Compound	Symmetry	measured	Theory	Remark	Cell volume per atom [A^3/atom]
Zr2TiGa	P4/mmm, tetragonal	-	DFT (r2SCAN)	-	19.6
NaAuUS3	Cmcm, orthorhombic	-	DFT (r2SCAN)	-	24.1
AuHg4	I4/mmm, tetragonal	-	DFT-PBEsol	-	21.3
K5SrTaP4	Cc	-	r2SCAN+rVV10	-	30.7
Ga3Al3P4As2	P3m1, trigonal	-	DFT-PBEsol	-	21.1
Sr4CuZnW2O12	P4/m	-	r2SCAN+U	-	12.4
Ni2Si	P4/nmm	Ni2Si (P63/mmc): volume 10.22 Å³/atom (diffraction)	DFT-PBEsol	-	11.2
NbPd3	Pmmn, orthorhombic	NbPd3 (I4/mmm): volume 14.90 Å³/atom (diffraction)	MACE-MPA-0 (machine-learned potential)	-	15.7
Hf4NiPt3	Pm, monoclinic	-	DFT (r2SCAN)	-	18.1
MgPdBi2	Cmce, orthorhombic	-	r2SCAN+rVV10	-	24.4
PAt3	R-3, rhombohedral	-	PET-MAD-S 1.6+D3(BJ) (machine-learned potential)	doubtful: it relaxed to a cell whose proportions differ from the given one's by over 8%	42.3
ZrNbSi	P4/nmm, tetragonal	-	DFT (r2SCAN)	-	18.2